When Cs5Ag5ZnAs4 in P2/m is calculated with DFT-r2SCAN, the volume is 35.8 Å³/atom.
We ran PET-OMat-S (machine-learned potential) on MgSnS₂ in #47 and found that its energy of formation is -0.86 eV/atom.
We ran DFT-HSE06 on a freestanding sheet of SiC (carborundum) in #160 (3 layers thick) (remark: doubtful) and found that its surface electron affinity is 2.53 eV. In experiments on SiC (4H, P63mc), the surface electron affinity is 3.55 eV.
We ran r2SCAN+rVV10 on C8H19AlCl2N2 in P21 and found that its gap slope with pressure is 232 meV/GPa, its theoretical gap slope with log volume is -2.09 eV, its theoretical least direct gap slope with log volume is -2.15 eV and its hydrostatic bulk modulus is 9.0 GPa.
When the CdSb₂ (110) surface in #33 (terminated by Cd over CdSb₂) is calculated with r2SCAN+rVV10, the surface energy is 0.43 J/m2.
We ran DFT-r2SCAN on Sc₂TiIn in #40 and found that its net moment is 0.68 μB/atom.
We ran PET-OMat-S (machine-learned potential) on ilmenite-type ZnSiO3 in R-3 and found that its volume is 9.3 Å³/atom. Measurements on ZnSiO3 (C2/c) find a volume of 11.05 Å³/atom (diffraction).
When LaNi₂Ga in #59 is calculated with DFT-r2SCAN, the shear modulus is 21.7 GPa, the Young's modulus is 60.1 GPa, the Poisson ratio is 0.38, the density is 7.44 g/cm³, the hydrostatic bulk modulus is 86.6 GPa and the universal anisotropy index is 6.7.
When K₃HPo in #221 is calculated with r2SCAN+rVV10 shifted to the HSE06 gap, the refractive index at long wavelengths is 2.02, the electronic permittivity is 4.10, the refractive index at 589 nm is 2.16, the Abbe number is 9.4, the onset of direct absorption at 1 per μm is 3.38 eV and the theoretical onset above band gap is 0.01 eV.
We ran r2SCAN+U on SrCdMnF₆ in #102 and found that its theoretical band gap is 2.80 eV.
When CuGaI₄ in #82 is calculated with DFT-PBEsol (remark: without LO-TO splitting), the top optical phonon is 210 cm-1.
We ran r2SCAN+U+rVV10 on CsWCl₆ (cesium hexachlorotungstate(V)) in #15 and found that its shear modulus is 8.2 GPa, its Young's modulus is 20.7 GPa, its Poisson ratio is 0.27, its density is 3.95 g/cm³, its hydrostatic bulk modulus is 14.7 GPa and its universal anisotropy index is 0.33. Measurements on it find a density of 3.82 g/cm³ (single crystal).
When MgZn₄Te₅ in #82 is calculated with r2SCAN+rVV10, the energy of formation is -0.62 eV/atom.
When Rb vacancy in RbNdMo2O8 in Pbcn is calculated with r2SCAN with HSE06 band edges (remark: further charges may be stable), the emission width at 300 K (electron capture at charge 0) is 0.75 eV.
We ran TM on chromium incorporated on the zirconium sublattice in Zr₂Si (dizirconium silicide) in #140 (dopant: Cr, 25%) and found that its density of states within about 0.4 eV of the Fermi level is 0.751 states/eV per atom, its spin polarisation near the Fermi level is 21.21 %, its net spin moment of the cell is 1.844 μB and its largest spin moment on one atom is 2.762 μB.
We ran r2SCAN with spin–orbit coupling on SrLaTa2O3N3 in P1 and found that its undoped Seebeck coefficient (900 K) is -322 μV/K.
When the hcp elemental thallium (0001) surface (terminated by Tl over Tl) is calculated with DFT-r2SCAN, the tensile surface stress averaged over directions is 0.7 N/m.
When GeTe₂ (germanium ditelluride) in #164 is calculated with DFT-r2SCAN, the spin polarisation of the current, negative for the minority spin is 0.00 %, the lowest plasma frequency of any direction is 7.75 eV, the highest plasma frequency of any direction is 8.90 eV, the resistivity times mean free path is 8.8 10⁻¹⁶ Ω m², the resistivity times mean free path, along the best axis is 7.5 10⁻¹⁶ Ω m² and the resistivity times mean free path, along the worst axis is 9.7 10⁻¹⁶ Ω m².
When WV₃S₆Te₂ in #156 is calculated with r2SCAN+rVV10, the lowest optical phonon at the zone centre (negative if imaginary) is 17.59 cm⁻¹.
We ran r2SCAN+U+rVV10 on VBr₂ (vanadium dibromide) in #166 and found that its energy above hull is 0.0 meV/atom and its density is 4.54 g/cm³. When VBr2 (P-3m1) is measured, the density is 4.52 g/cm³ (298 K).
When Zr₂FeIn in #123 is calculated with DFT-PBEsol (remark: doubtful), the mean Fermi velocity is 2.842 10⁵ m/s.
We ran r2SCAN+rVV10 on BaMg₂Se₃ in #71 and found that its mean Bader charge (Ba) is 1.49 e, its mean Bader charge (Mg) is 1.67 e and its mean Bader charge (Se) is -1.61 e.
We ran DFT-r2SCAN on LaY₂Mg₂ in #63 and found that its electrons per atom (filled shells, La 5d) is 2.7, its band centre from the Fermi level (filled shells, La 5d) is -1.09 eV, its electrons per atom (filled shells, La 4f) is 0.1, its band centre from the Fermi level (filled shells, La 4f) is -0.57 eV, its electrons per atom (filled shells, Y 4d) is 2.2 and its band centre from the Fermi level (filled shells, Y 4d) is -0.94 eV.
When CsLiPuCl₅ in #15 is calculated with r2SCAN+rVV10, the energy above hull is 53 meV/atom, the cohesive energy is 3.92 eV/atom, the density is 3.64 g/cm³ and the formation energy with spin-orbit coupling is -2.326 eV/atom.